Compound, Symmetry, System, Functional, Remark, Result, experiment
Rb2Ba(SeO3)2, R-3m, -, r²SCAN+rVV10, -, field gradient Vzz (Rb) 2.33 ×10²¹ V/m²; field gradient's asymmetry (Rb) 0.00; quadrupole coupling size (Rb) 7.51 MHz; highest NQR line (Rb) 3.75 MHz; field gradient Vzz (Ba) 2.37 ×10²¹ V/m²; field gradient's asymmetry (Ba) 0.00, -
Ca2CrO3(PO4), Cm, -, r²SCAN+U, -, effective density of valence states at 300 K 1.5e+20 per cm³; distance to the next valence band of its spin 1.50 eV; distance to the valence top of the other spin 1.57 eV, -
rutile titanium dioxide, -, F–Mg defect pair (F_O–Mg_Ti), HSE06, sensitive to the host's soft mode, metastable transition level above valence band (0/-1) 0.26 eV; metastable transition level below conduction band (0/-1) 3.12 eV, -
Zr6RhIn2, P-62m, -, r2SCAN, -, "electrons per atom (filled shells, Zr 4d) 3.0; band centre from the Fermi level (filled shells, Zr 4d) -1.49 eV; electrons per atom (filled shells, Rh 4d) 8.2; band centre from the Fermi level (filled shells, Rh 4d) -3.33 eV; electrons per atom (filled shells, In 5s) 1.2; band centre from the Fermi level (filled shells, In 5s) -5.87 eV", -
Ba4ZrTi3O12, R-3m, mobile holes (h⁺), r²SCAN with spin–orbit coupling, -, Seebeck coefficient at 300 K (doping 1e+18 per cm³) 640 μV/K; Seebeck coefficient at 300 K (doping 1e+19 per cm³) 442 μV/K; Seebeck coefficient at 300 K (doping 1e+20 per cm³) 247 μV/K; Seebeck coefficient at 300 K (doping 1e+21 per cm³) 88 μV/K, -
FeB-type TiSi, Pnma, -, r2SCAN, -, volume 15 Å³ per atom, -
orthorhombic gadolinium aluminate, -, at a temperature of 300 K, r2SCAN, -, cubic forces at classical thermal displacements percent of harmonic 12; four phonon percent of heat carrying phonons scattering 5; tunnelling percent of conductivity 7, -
Ca3RhGa3, C2/m, -, r2SCAN, -, resistivity times mean free path along worst axis 46.2 ×10⁻¹⁶ Ω m², -
SrBi2OsO8, Cmmm, -, r2SCAN, -, energy above hull 83 meV/atom; cohesive energy 4.55 eV/atom; density 7.26 g/cm³; formation energy with spin-orbit coupling -1.373 eV/atom, -
Sr3CoON2, P4/mmm, -, r²SCAN and HSE06, -, strongest infrared line 177 cm-1; strongest infrared line's intensity 1245 km/mol; total infrared intensity 4889 km/mol; highest polar longitudinal frequency 802 cm-1, -
cubic calcium oxide (100) on cubic SiC2N4(100), -, -, r²SCAN+rVV10, -, shortest distance across 1.65 Å; interface dipole -4.75 eV, -
RuO2, P42/mnm, -, SCAN+rVV10, -, volume 10 Å³ per atom, volume 10.45 Å³/atom (diffraction)
Nb2W3Mo4, P-3m1, "(10-10) face, 7.7 Å slab", PBEsol, -, density of states within about 0.2 eV of the Fermi level 0.847 states/eV per atom, -
Sc2Hf3Zr2, C2/m, -, r2SCAN, -, states at Fermi level with spin-orbit coupling 0.90 per eV per atom; cohesive energy with spin-orbit coupling 5.27 eV/atom, -
6H-Ba3FeIr2O9, -, -, r²SCAN+U, "may be too low, without LO-TO splitting", highest phonon frequency 719 cm-1, -
Sr2InPuO6, P2_1/c, -, HSE06, -, theoretical band gap 2.8 eV, -
SiSeO, I212121, -, DD-PBE0, -, theoretical band gap 4.3 eV, -
La6FeAs2, P-62m, -, r²SCAN+rVV10, -, "electrons per atom (filled shells, La 5d) 2.3; band centre from the Fermi level (filled shells, La 5d) -1.74 eV; electrons per atom (filled shells, La 4f) 0.2; band centre from the Fermi level (filled shells, La 4f) -1.35 eV; electrons per atom (filled shells, Fe 3d) 6.6; band centre from the Fermi level (filled shells, Fe 3d) -2.57 eV", -
BaPdN, P4_2/mmc, "Cl-on-N substitution, on 1 of 8 sublattice sites", PBEsol, -, density of states within about 0.4 eV of the Fermi level 0.433 states/eV per atom, -
Ba3SrIrO6, R-3c, "(11-20) face, outermost layer 2 Ba, subsurface 2 O, from the bulk band edges", HSE06, -, surface ionization energy 2.7 eV, -
Hf3Ir5, Cmmm, -, r2SCAN, -, unscreened plasma energy of free electrons 3.77 eV; least unscreened plasma energy over polarisations 3.57 eV; lowest plasmon 14.25 eV; sunlight absorbed by an opaque piece 45 %; daylight through a 10 nm film 18 %; width of hyperbolic range 0.00 eV, -
HfO1.875Se0.125, P2_1/c, random-alloy phase, r2SCAN, -, mixing energy 114.1 meV/atom; interaction parameter 2.921 eV per shared site; density 10 g/cm³; volume above Vegard's law -0.2 %, -
Hg2In4Pb3, P-3m1, -, r2SCAN, -, net moment 0.0 μB per atom, -
Sr2RhPdN, P4/mmm, -, r2SCAN, -, field gradient Vzz (Sr) -8.35 ×10²¹ V/m²; field gradient's asymmetry (Sr) 0.01; quadrupole coupling size (Sr) 61.6 MHz; highest NQR line (Sr) 10.3 MHz; field gradient Vzz (Rh) -17.1 ×10²¹ V/m²; field gradient's asymmetry (Rh) 0.00, -